{"compound": "plumbous oxide", "space_group": "Aem2, #39", "method": "r²SCAN+rVV10", "calculated bandgap [eV]": 2.06, "expt.": "PbO (tetragonal alpha-PbO (litharge), P4/nmm): band gap = 1.8 eV (single crystal, reflectivity)"}
{"compound": "BaSr2MnSe4", "space_group": "Cmcm, #63", "method": "HSE06", "calculated bandgap [eV]": 2.62}
{"compound": "LiCe2CuO2Se2", "space_group": "P-4m2, #115", "method": "HSE06", "calculated bandgap [eV]": 2.99}
{"compound": "GeZr3O8", "space_group": "P-4m2, #115", "method": "LAK", "calculated bandgap [eV]": 1.75}
{"compound": "HgSi2O4", "space_group": "Imma", "method": "HSE06", "calculated bandgap [eV]": 3.39}
{"compound": "Co3RhTe8", "space_group": "C2/m", "method": "HSE06", "calculated bandgap [eV]": 0.00}
{"compound": "HgZn3SeTe3", "space_group": "R3m", "system": "at 2 GPa", "method": "r²SCANh", "calculated bandgap [eV]": 0.84}
{"compound": "Na2ZrSe2S", "space_group": "C2/m, #12", "method": "r2SCAN", "calculated bandgap [eV]": 1.72}
{"compound": "SrNbF7", "space_group": "P21/m, #11", "method": "HSE06", "calculated bandgap [eV]": 6.88}
{"compound": "KFe2Mo2O10H3", "space_group": "C2/m, #12", "method": "r²SCAN+U", "calculated bandgap [eV]": 2.21}
{"compound": "T′-samarium copper oxide", "method": "HSE06", "remark": "4f levels left out", "calculated bandgap [eV]": 2.44, "expt.": "optical gap = 1.2 eV"}
{"compound": "CaInCrF6", "space_group": "P312", "method": "HSE06", "calculated bandgap [eV]": 4.58}
{"compound": "dilanthanum triselenide", "space_group": "P21/m, #11", "method": "PBEsol+D3(BJ)", "calculated bandgap [eV]": 0.66, "expt.": "La2Se3 (I-43d): band gap = 2.3 eV"}
{"compound": "Nb2Se2S", "space_group": "P21/m, #11", "method": "HSE06", "calculated bandgap [eV]": 0.00}
{"compound": "ZrTa2SiC2", "space_group": "P63mc, #186", "method": "r2SCAN", "calculated bandgap [eV]": 0.00}
{"compound": "HfAlCN", "space_group": "P3m1", "method": "HSE06", "calculated bandgap [eV]": 1.63}